We ran PBE+D3 on CdO (Fm3̄m) (remark: doubtful) and found that its density of states N(E) averaged over approximately EF ± 0.4 eV is 0.049 states/eV per atom. When Cs3Cu3P2 (R-3m) is calculated with r²SCAN+rVV10, the formation enthalpy is -0.39 eV per atom. We ran PBEsol on LiPt₂Cu (Pmm2) and found that its electrical resistivity at 300 K is 5.6 μΩ-cm. We ran r²SCAN+rVV10 on Na2GeTe3 (Cmc21) and found that its calculated density is 3.87 g/cm^3, its signed distance to the hull of all other phases (positive above) is 94 meV/atom and its E_coh is 2.86 eV per atom. We ran HSE06 on TlSbF₆ (R3̄) and found that its calculated E_gap is 5.46 eV. When NbTaMo₂ (Fm3̄m) is calculated with PBE, the volume per atom is 16.8 Å³ per atom. When CrTi3N3 (P4/mmm) is calculated with r2SCAN, the calculated E_gap is 0.00 eV. We ran HSE06 on KInBr₂ (P4/mmm) and found that its calculated E_gap is 1.95 eV. In the lab, CaH4P2O8 (P-1) shows a formation enthalpy of -744.4 kcal/mol (298 K). When CaH4P2O8 (P-1) is calculated with PBE0, the formation enthalpy is -2.03 eV per atom. When Zr4NiAl3 (Amm2) (no spin) is calculated with r2SCAN, the calculated density is 5.52 g/cm^3, the E_coh is 5.24 eV per atom and the electronic density of states at the Fermi level N(EF) is 0.76 per eV per atom. When an ultrathin sheet of BiSbS₃ (Cm) (2 ML) is calculated with PBE+D3(BJ), the calculated E_gap is 0.80 eV. When Cs₂Br₃Cl₃ (R3m) is calculated with an optimally tuned hybrid (PBE-based), the tuned short-range exact-exchange mixing parameter is 44.1 % and the WF spread Ω for the orbital used to tune the hybrid is 8.04 Å². When an ultrathin sheet of CdCl₂ (R3̄m) (2 ML) is calculated with rev-vdW-DF2, the cleavage energy is 0.20 J m-2. When SnSbTe (P3m1) is calculated with r2SCAN, the calculated density is 6.77 g/cm^3, the signed distance to the hull of all other phases (positive above) is 183 meV/atom, the E_coh is 2.68 eV per atom and the electronic density of states at the Fermi level N(EF) is 0.52 per eV per atom. In the lab, unstrained SiC (3C, F-43m) shows a smallest direct gap of 5.8 eV (X5v-X1c critical point transition, assigned with band calculation, reflectivity). We ran PBE0@PBE on 6H-SiC (P6₃mc) (under uniaxial strain of +1.6% in the [0001] direction) and found that its calculated min. direct gap is 4.771 eV. We ran r2SCAN on Li₃MoBr₆ (P6̄2m) and found that its largest atomic magnetic moment is 1.89 Bohr magnetons, its saturation magnetization is 0.00 T and its energy of the lowest non-ferromagnetic order relative to the ferromagnetic state is -522 meV per magnetic atom. We ran r²SCAN+U on MoPO₄ (Cmcm) and found that its net magnetization is 0.00 μ_B/atom. We ran PBEsol on Os₂AgAu₂Al₃ (P4/mmm) and found that its formation enthalpy is -0.35 eV per atom. We ran PBEsol on KLiTe (P4/nmm) (remark: without LO-TO splitting) and found that its top zone-centre optical mode is 336 cm⁻¹. When HfTiSiGeO₈ (Imm2) is calculated with SevenNet-0 (machine-learned potential), the wavenumber of the lowest-lying optical phonon at the Brillouin zone centre (negative if imaginary) is 79.58 cm⁻¹. We ran PBEsol on ZrHfNb₂N₄ (P6̄m2) and found that its wavenumber of the lowest-lying optical phonon at the Brillouin zone centre (negative if imaginary) is 92.25 cm⁻¹, its basal-plane resistivity due to electron-phonon scattering at 300 K is 34.70 μΩ-cm, its ρc (phonon-limited, 300 K) is 17.93 μΩ-cm, its λe-ph is 0.455 and its electron mean free path at 300 K is 5.665 nm. When Zn₂GeSe₂S₂ (Fmm2) is calculated with r2SCAN, the volume per atom is 22.9 Å³ per atom. We ran r2SCAN on CsKCd₃O₄ (Cm) and found that its net magnetization is 0.00 μ_B/atom. We ran r2SCAN on Cu₂IrO₃ (C2/m) and found that its mean imaginary relative permittivity ε″ due to interband transitions in the 800–2500 nm range is 6.8, its ⟨σ_abs⟩/V over the 700–1350 nm band for a small sphere in H₂O is 6.9 μm² per μm³ and its ⟨σ_abs⟩/V over the 400–700 nm band for a small sphere in H₂O is 7.7 μm² per μm³. We ran MACE-MPA-0+D3(BJ) (machine-learned potential) on Zn2STe (P3m1) and found that its volume per atom is 23.7 Å³ per atom. When LaIrSn (P6̄2m) is calculated with PBE, the calculated density is 10.66 g/cm^3, the signed distance to the hull of all other phases (positive above) is -80 meV/atom, the E_coh is 5.72 eV per atom and the electronic density of states at the Fermi level N(EF) is 0.75 per eV per atom. When WMoB (P3m1) (on the lattice of WMoC) is calculated with r2SCAN, the basal-plane resistivity due to electron-phonon scattering at 300 K is 12.93 μΩ-cm, the ρc (phonon-limited, 300 K) is 7.890 μΩ-cm, the λe-ph is 0.337 and the electron mean free path at 300 K is 10.22 nm. When BaAl₄S₇ (Cm) is calculated with r²SCANh, the calculated minimum vertical gap between the valence and conduction bands is 3.63 eV, the calculated density is 2.85 g/cm^3 and the signed distance to the hull of all other phases (positive above) is 16 meV/atom. We ran r2SCAN on TlTaF₆ (P312) and found that its net magnetization is 0.00 μ_B/atom. We ran r2SCAN on an ultrathin sheet of InTe and found that its calculated min. direct gap is 1.940 eV. When Mn3Sn2 (Pnma) is measured, the ordered moment is 3 μB (powder, for Mn, neutron diffraction at low temperature). When Mn₃Sn₂ (Pnma) is calculated with r2SCAN, the largest atomic magnetic moment is 3.72 Bohr magnetons, the saturation magnetization is 1.34 T, the modulus of the electron spin polarization P(EF) is 51 % and the energy of the lowest non-ferromagnetic order relative to the ferromagnetic state is 2 meV per magnetic atom. We ran r2SCAN on BaFe₄Sb₁₂ (Im3̄) and found that its largest atomic magnetic moment is 1.49 Bohr magnetons, its saturation magnetization is 0.00 T, its modulus of the electron spin polarization P(EF) is 0.0 % and its energy of the lowest non-ferromagnetic order relative to the ferromagnetic state is -44 meV per magnetic atom.